With GGA-PBE, we obtain for hexagonal Ta3MoN4 (space group P-6m2) an average volume per atom of 11 Å^3/atom.
With revTPSS, we obtain for TlSe-type thallium indium diselenide an average volume per atom of 28 Å^3/atom. As measured, TlInSe2 (I4/mcm) has a volume of 27.77 Å³/atom (diffraction).
Calculations on tetragonal Ni6SnSe2 (space group I-4m2) with r²SCAN+rVV10 yield an average volume per atom of 14 Å^3/atom.
Calculations on rocksalt strontium sulphide with PET-OMAD-S+D3(BJ) (machine-learned potential) yield an average volume per atom of 26 Å^3/atom. When SrS (Fm-3m) is measured, the volume is 27.27 Å³/atom (diffraction).
With GGA-PBEsol, we obtain for rhombohedral ZrSiC2 (space group R3m) (pressure: 20 GPa) an average volume per atom of 12 Å^3/atom.
With PET-OMAD-S (machine-learned potential), we obtain for AuCu3-type lanthanum tristannide an average volume per atom of 27 Å^3/atom. Experiment gives LaSn3 (Pm-3m) a volume of 27.34 Å³/atom (diffraction).
With r2SCAN meta-GGA, we obtain for NaMnSi2O6 (space group C2/c) an average volume per atom of 11 Å^3/atom. In experiments on NaMnSi2O6 (C2/c), the volume is 10.60 Å³/atom (diffraction).
Calculations on tetragonal WTaNb2C4 (space group P4/mmm) with MACE-MPA-0 (machine-learned potential) yield an average volume per atom of 11 Å^3/atom.
Calculations on Be2PdS3 (space group P-4m2) with HSE06 hybrid DFT yield an average volume per atom of 16 Å^3/atom.
Calculations on Nb (space group Im-3m) with MACE-MPA-0 (machine-learned potential) yield an average volume per atom of 18 Å^3/atom. As measured, Nb (Im-3m) has a volume of 18.56 Å³/atom (diffraction).
With r²SCAN+rVV10, we obtain for HgPt2I6 (space group P-1) an average volume per atom of 35 Å^3/atom.
With vdW-DF-cx, we obtain for cubic TiPtSi (space group F-43m) an average volume per atom of 17 Å^3/atom.